[r2SCAN+D3(BJ)] AlB2-type NbB2 (P6/mmm): average DOS within approximately ±0.2 eV of the Fermi level = 0.317 states/eV per atom, mean Fermi velocity ⟨vF⟩ = 8.709 10⁵ m/s
[RPBE] face-centered cubic iridium, +3.6% shear, axes [001] and [110]: average DOS within approximately ±0.2 eV of the Fermi level = 0.991 states/eV per atom, mean Fermi velocity ⟨vF⟩ = 7.374 10⁵ m/s, direction-averaged Drude plasma frequency = 10.31 eV, (ρλ)_avg over directions = 3.745 10⁻¹⁶ Ω m², elastic strain energy = 15.15 meV atom⁻¹, τ = 8.792 GPa; vs lab value: Ir (Fm-3m): product of resistivity and mean free path 3.8 10⁻¹⁶ Ω m² (film, 295 K, by Fuchs' model, Fuchs-Sondheimer fit of resistivity against thickness)
[DFT-r2SCAN] B2 MgAg (Pm-3m): average DOS within approximately ±0.2 eV of the Fermi level = 0.266 states/eV per atom, mean Fermi velocity ⟨vF⟩ = 13.76 10⁵ m/s, direction-averaged Drude plasma frequency = 8.632 eV, (ρλ)_avg over directions = 9.202 10⁻¹⁶ Ω m²
[LAK] IrNb (P4/mmm, tetragonal): average DOS within approximately ±0.2 eV of the Fermi level = 0.784 states/eV per atom, mean Fermi velocity ⟨vF⟩ = 6.287 10⁵ m/s
[DFT-r2SCAN] InY3P4 (Pm-3m, cubic): average DOS within approximately ±0.2 eV of the Fermi level = 0.155 states/eV per atom, G_Hill = 53.63 GPa, modulus of elasticity (Hill average) = 133.4 GPa, elastic stiffness coefficient c11 = 187.2 GPa, elastic stiffness coefficient c12 = 36.73 GPa, elastic stiffness coefficient c44 = 42.65 GPa
[PBE+D3(BJ)] TiSe2, sheet, two layers, parallel, Se over Ti: average DOS within approximately ±0.2 eV of the Fermi level = 0.290 states/eV per atom, interlayer binding energy of the bilayer = 0.458 J m-2
[DFT-PBEsol] rutile-type ruthenium dioxide: average DOS within approximately ±0.2 eV of the Fermi level = 0.564 states/eV per atom, direction-averaged Drude plasma frequency = 3.637 eV, free-carrier plasma energy in the ab plane = 3.613 eV, c-axis Drude plasma frequency = 3.685 eV, (ρλ)_avg over directions = 11.68 10⁻¹⁶ Ω m², in-plane ρ0 × λ (⊥ c) = 12.14 10⁻¹⁶ Ω m²; vs lab value: plasma energy 5.22 eV (Drude term of Drude-Lorentz fit, bulk), plasma energy 3.16 eV (in the basal plane, for light polarised along a, at 10 K and at room temperature, from optical reflectivity, on a single crystal)
[DFT-r2SCAN] niobium phosphide (NbP) (P-6m2, hexagonal): average DOS within approximately ±0.2 eV of the Fermi level = 0.218 states/eV per atom, mean Fermi velocity ⟨vF⟩ = 3.478 10⁵ m/s, direction-averaged Drude plasma frequency = 2.196 eV, free-carrier plasma energy in the ab plane = 1.953 eV, c-axis Drude plasma frequency = 2.614 eV, (ρλ)_avg over directions = 44.48 10⁻¹⁶ Ω m²
[MS2] rocksalt titanium carbide, at 12 GPa: average DOS within approximately ±0.2 eV of the Fermi level = 0.128 states/eV per atom
[DFT-PBEsol] AuScGe (P63mc, hexagonal), biaxial ε∥ = +1%, (0001) plane (remark: doubtful): average DOS within approximately ±0.2 eV of the Fermi level = 0.188 states/eV per atom
[SCAN] CdAu5 (F-43m): average DOS within approximately ±0.2 eV of the Fermi level = 0.229 states/eV per atom
[DFT-r2SCAN] rock-salt YS (Fm-3m), +1.6% biaxial strain in the (001) plane: average DOS within approximately ±0.2 eV of the Fermi level = 0.451 states/eV per atom, mean Fermi velocity ⟨vF⟩ = 8.773 10⁵ m/s, direction-averaged Drude plasma frequency = 6.724 eV, free-carrier plasma energy in the ab plane = 6.655 eV, c-axis Drude plasma frequency = 6.859 eV, (ρλ)_avg over directions = 10.16 10⁻¹⁶ Ω m²
[DFT (LDA)] Al3Pt2 (P-3m1, trigonal): average DOS within approximately ±0.2 eV of the Fermi level = 0.169 states/eV per atom
[DFT-r2SCAN] Hf2CO (P-3m1, trigonal), at the lattice parameters of Hf2CN: average DOS within approximately ±0.2 eV of the Fermi level = 0.230 states/eV per atom, mean Fermi velocity ⟨vF⟩ = 3.790 10⁵ m/s, direction-averaged Drude plasma frequency = 3.208 eV, free-carrier plasma energy in the ab plane = 2.812 eV, c-axis Drude plasma frequency = 3.881 eV, (ρλ)_avg over directions = 22.50 10⁻¹⁶ Ω m²
[WC] NbTaCN (Pmm2, orthorhombic): average DOS within approximately ±0.2 eV of the Fermi level = 0.540 states/eV per atom, mean Fermi velocity ⟨vF⟩ = 3.642 10⁵ m/s
[PBEsol+SOC] CuPt (P-6m2, hexagonal) (remark: doubtful): average DOS within approximately ±0.2 eV of the Fermi level = 0.445 states/eV per atom